Computed values

compound	space group	functional	frequency of the most intense infrared-active mode [1/cm]	IIR of the most intense line [km/mol per formula unit]	total integrated infrared absorption intensity per unit volume [km/mol per Å³]	IR intensity ratio I_max/ΣI [%]	highest Γ-point phonon frequency without LO–TO splitting [1/cm]	measured
Mg2GeO4	Fd-3m	DFT (r2SCAN)	404	2412	60.87	57	771	highest zone-centre phonon 777 cm⁻¹ (powder, Raman)